First-principles data

F10K4Np (space group I4/m) | r2SCAN meta-GGA | energy above hull 19 meV/atom | cohesive energy 4.23 eV/atom | states at Fermi level 0.48 per eV per atom | unenhanced Sommerfeld coefficient 16.9 mJ/(mol K²) | density 3.67 g/cm³ | formation energy with spin-orbit coupling -3.149 eV/atom
ordered Ba0.5Sr0.5Sb (space group Cm) | r2SCAN+rVV10 | energy above hull 86 meV/atom | cohesive energy 3.56 eV/atom | states at Fermi level 0.12 per eV per atom | unenhanced Sommerfeld coefficient 0.58 mJ/(mol K²) | density 5.23 g/cm³ | formation energy with spin-orbit coupling -1.120 eV/atom
Cu3Ni2Rh4 (space group C2/m) | r2SCAN meta-GGA | energy above hull 66 meV/atom | cohesive energy 4.68 eV/atom | states at Fermi level 0.88 per eV per atom | unenhanced Sommerfeld coefficient 18.72 mJ/(mol K²) | density 10.6 g/cm³
AgCrI4 (space group C2/m) | r2SCAN+U+rVV10 | energy above hull 43 meV/atom | states at Fermi level 0.14 per eV per atom | unenhanced Sommerfeld coefficient 2.04 mJ/(mol K²) | density 5.70 g/cm³ | formation energy with spin-orbit coupling -0.412 eV/atom
Fe4Rh3 (space group I4/mmm) | r2SCAN meta-GGA | energy above hull 82 meV/atom | cohesive energy 5.14 eV/atom | states at Fermi level 0.55 per eV per atom | unenhanced Sommerfeld coefficient 9.03 mJ/(mol K²) | density 9.65 g/cm³
Au3PSr2 (space group Pmm2) | r2SCAN meta-GGA | energy above hull 54 meV/atom | cohesive energy 3.74 eV/atom | states at Fermi level 0.29 per eV per atom | unenhanced Sommerfeld coefficient 4.14 mJ/(mol K²) | density 8.96 g/cm³ | formation energy with spin-orbit coupling -0.874 eV/atom
MgCu (space group R-3m) | r2SCAN meta-GGA | energy above hull 48 meV/atom | cohesive energy 2.87 eV/atom | states at Fermi level 0.44 per eV per atom | unenhanced Sommerfeld coefficient 2.06 mJ/(mol K²) | density 4.67 g/cm³
Al3Cu2Hf2NiY (space group Amm2) | r2SCAN meta-GGA | energy above hull 40 meV/atom | cohesive energy 4.96 eV/atom | states at Fermi level 0.58 per eV per atom | unenhanced Sommerfeld coefficient 12.24 mJ/(mol K²) | density 7.86 g/cm³ | formation energy with spin-orbit coupling -0.506 eV/atom
CuO6RhSr2 (space group I4/m) | r2SCAN meta-GGA | energy above hull 25 meV/atom | cohesive energy 4.73 eV/atom | states at Fermi level 0.21 per eV per atom | unenhanced Sommerfeld coefficient 4.9 mJ/(mol K²) | density 6.07 g/cm³
CoSnU (space group P-62m) | r2SCAN meta-GGA | energy above hull 0.0 meV/atom | cohesive energy 4.69 eV/atom | states at Fermi level 0.50 per eV per atom | unenhanced Sommerfeld coefficient 3.57 mJ/(mol K²) | density 11.71 g/cm³ | formation energy with spin-orbit coupling -0.222 eV/atom [measured: Sommerfeld coefficient 60.9 mJ/(mol K²) (ZrNiAl type, low-temperature C/T, lowest T or extrapolated to 0 K)]
L10 IrNb | r2SCAN meta-GGA | energy above hull 0.0 meV/atom | cohesive energy 7.37 eV/atom | states at Fermi level 0.75 per eV per atom | unenhanced Sommerfeld coefficient 3.54 mJ/(mol K²) | density 14.95 g/cm³ | formation energy with spin-orbit coupling -0.583 eV/atom [measured: density 15.2 g/cm³ (L1_0)]
BaCuS3 (space group P21) | r2SCAN+rVV10 | energy above hull 64 meV/atom | cohesive energy 4.20 eV/atom | states at Fermi level 0.52 per eV per atom | unenhanced Sommerfeld coefficient 6.15 mJ/(mol K²) | density 4.11 g/cm³
Sn3Ti12Zr (space group Pmmm) | r2SCAN meta-GGA | energy above hull 69 meV/atom | cohesive energy 4.69 eV/atom | states at Fermi level 0.97 per eV per atom | unenhanced Sommerfeld coefficient 36.6 mJ/(mol K²) | density 5.79 g/cm³ | formation energy with spin-orbit coupling -0.207 eV/atom
BaMnP2Ru (space group I-4m2) | r2SCAN meta-GGA | energy above hull 109 meV/atom | cohesive energy 4.62 eV/atom | states at Fermi level 0.42 per eV per atom | unenhanced Sommerfeld coefficient 4.90 mJ/(mol K²) | density 5.99 g/cm³
In4Mg3Pd2 (space group C2/m) | r2SCAN meta-GGA | energy above hull 61 meV/atom | cohesive energy 2.90 eV/atom | states at Fermi level 0.33 per eV per atom | unenhanced Sommerfeld coefficient 7.02 mJ/(mol K²) | density 6.49 g/cm³
Al2ScZr (space group P4/mmm) | r2SCAN meta-GGA | energy above hull 39 meV/atom | cohesive energy 4.70 eV/atom | states at Fermi level 0.73 per eV per atom | unenhanced Sommerfeld coefficient 6.88 mJ/(mol K²) | density 4.09 g/cm³
C2GaIrV4 (space group P-6m2) | r2SCAN meta-GGA | energy above hull 1 meV/atom | cohesive energy 6.10 eV/atom | states at Fermi level 0.51 per eV per atom | unenhanced Sommerfeld coefficient 9.60 mJ/(mol K²) | density 8.81 g/cm³ | formation energy with spin-orbit coupling -0.612 eV/atom
Pd2ZnSi (space group Cmcm) | r2SCAN meta-GGA | energy above hull 39 meV/atom | cohesive energy 4.10 eV/atom | states at Fermi level 0.23 per eV per atom | unenhanced Sommerfeld coefficient 2.12 mJ/(mol K²) | density 8.94 g/cm³
YRh2Si (space group Cmcm) | r2SCAN meta-GGA | energy above hull 0.0 meV/atom | cohesive energy 6.01 eV/atom | states at Fermi level 0.40 per eV per atom | unenhanced Sommerfeld coefficient 3.76 mJ/(mol K²) | density 7.64 g/cm³
Al2Au6Cu (space group Fmmm) | r2SCAN meta-GGA | energy above hull 1 meV/atom | cohesive energy 3.75 eV/atom | states at Fermi level 0.27 per eV per atom | unenhanced Sommerfeld coefficient 5.76 mJ/(mol K²) | density 14.85 g/cm³ | formation energy with spin-orbit coupling -0.247 eV/atom
Al5Fe6Mo (space group Cmmm) | r2SCAN meta-GGA | energy above hull 119 meV/atom | cohesive energy 4.44 eV/atom | states at Fermi level 0.55 per eV per atom | unenhanced Sommerfeld coefficient 15.5 mJ/(mol K²) | density 6.30 g/cm³
GeMn (space group C2/m) | r2SCAN meta-GGA | energy above hull 53 meV/atom | cohesive energy 3.66 eV/atom | states at Fermi level 0.33 per eV per atom | unenhanced Sommerfeld coefficient 1.54 mJ/(mol K²) | density 6.54 g/cm³ [measured: GeMn (P213): Sommerfeld coefficient 16 mJ/(mol K²)]
AuCa6Pd2 (space group Immm) | r2SCAN meta-GGA | energy above hull 55 meV/atom | cohesive energy 3.20 eV/atom | states at Fermi level 0.59 per eV per atom | unenhanced Sommerfeld coefficient 12.60 mJ/(mol K²) | density 4.22 g/cm³ | formation energy with spin-orbit coupling -0.523 eV/atom
Ge4Ni15Zn (space group P4/mmm) | r2SCAN meta-GGA | energy above hull 5 meV/atom | cohesive energy 4.56 eV/atom | states at Fermi level 0.54 per eV per atom | unenhanced Sommerfeld coefficient 25.6 mJ/(mol K²) | density 9.30 g/cm³